Calculated properties

stannous telluride [R-3m, #166] (+1.5% biaxial strain in the (0001) plane, other dimensions held) was studied in rVV10, where its frequency of the lowest Γ-point optical mode (negative values denote imaginary frequencies) equals 40.79 1/cm. beta-elemental tin was studied in DFT (r2SCAN), where its unscreened plasma frequency equals 9.14 eV, its rms band velocity at the Fermi level equals 14.3 ×10⁵ m/s, its ρ0λ product equals 8.71 ×10⁻¹⁶ Ω m², its smallest intraband plasma frequency equals 8.46 eV, its maximum Drude plasma frequency equals 9.47 eV and its best-axis ρλ equals 8.32 ×10⁻¹⁶ Ω m². Si2B3O6N [R32, #155] was studied in DFT (r2SCAN), where its density equals 2.46 g/cm³, its energy above the convex hull of competing phases equals 171 meV per atom and its atomization energy per atom equals 6.43 eV/atom. Within DFT (r2SCAN), CaFeSn3 [I4mm] is found to have a theoretical band gap Eg of 0.00 eV. Within hybrid DFT (HSE06), VRb2I4Cl2 [C2/m, #12] is found to have a theoretical smallest direct gap of 1.13 eV and a theoretical band gap with SOC of 1.09 eV. Within DFT (r2SCAN), silver hexafluorotitanate [P-31m, #162] is found to have an electron density-of-states effective mass of 18 m_0, an effective density of states in the conduction band at 300 K of 1.9e+21 cm^-3, an energy distance from the lowest conduction band to the next of 0.00 eV, an effective hole mass of 9.2 m_0, a valence band DOS mass of 12 m_0 and a valence-band effective DOS at 300 K of 1e+21 cm^-3. Y5Sn3 [P63/mcm] was studied in PBE+D3, where its formation energy equals -0.82 eV/atom. Experimentally, it has a formation enthalpy of -582.4 kJ/mol (calorimetry). SnAuLaCa [F-43m, #216] was studied in DFT (r2SCAN), where its Ca–Au nearest-neighbor distance equals 3.31 Å, its Ca–Sn nearest-neighbor distance equals 3.31 Å and its La–Au nearest-neighbor distance equals 3.31 Å. Within DFT (r2SCAN), AgTmSi [P-62m, #189] is found to have a shear modulus of elasticity of 63.8 GPa, an elastic modulus (E) of 158 GPa, a Poisson's ratio ν of 0.24, a density of 8.79 g/cm³, a bulk modulus −V(∂P/∂V) of 101 GPa and an AU of 0.11. Cu2CaSiSe4 [I-42m, #121] was studied in hybrid DFT (HSE06), where its mean atomic volume equals 23.5 Å³ per atom. Within DFT (r2SCAN), BaLiNaGeS4 [I-4, #82] is found to have a 5p orbital population per Ba atom (occupied states) of 6.0, a centroid of the occupied Ba 5p PDOS (E_VBM = 0) of -11.88 eV, a 4s orbital population per Ge atom (occupied states) of 1.2, a centroid of the occupied Ge 4s PDOS (E_VBM = 0) of -9.45 eV, a 4p orbital population per Ge atom (occupied states) of 2.2 and a 3p orbital population per S atom (occupied states) of 5.0. Within HSE06+BSE, CsMgF3 [Pm-3m] (started as P4/mbm) is found to have a 589 nm refractive index with excitonic contributions included of 1.633. Within DFT (r2SCAN), LaPtZn2Al [Imm2] is found to have a La 5d partial density of states at the Fermi level per eV per La atom of 0.99, a La 4f partial density of states at the Fermi level per eV per La atom of 0.12, a Pt 5d partial density of states at the Fermi level per eV per Pt atom of 0.28, a Zn 3d partial density of states at the Fermi level per eV per Zn atom of 0.013 and an Al 3p partial density of states at the Fermi level per eV per Al atom of 0.65. Within DFT (r2SCAN), In2Mg [C2/m, #12] is found to have a resistivity × MFP, worst axis of 11.1 ×10⁻¹⁶ Ω m². Within r²SCAN+U+rVV10, CuSbF5 [C2/c] is found to have a maximum local spin magnetic moment μ_spin within a sphere of 0.80 Bohr magnetons, an average spin splitting in the highest 1 eV of occupied states of 0.045 eV, a mean spin-splitting energy over the first 1 eV of the unoccupied bands of 0.020 eV and a ΔE (lowest non-altermagnetic order minus lowest altermagnetic order) of -0.1 meV per magnetic atom. Within r²SCAN+rVV10, alpha-lead tin tetrafluoride [P4/nmm, #129] is found to have a formation energy of -2.53 eV/atom.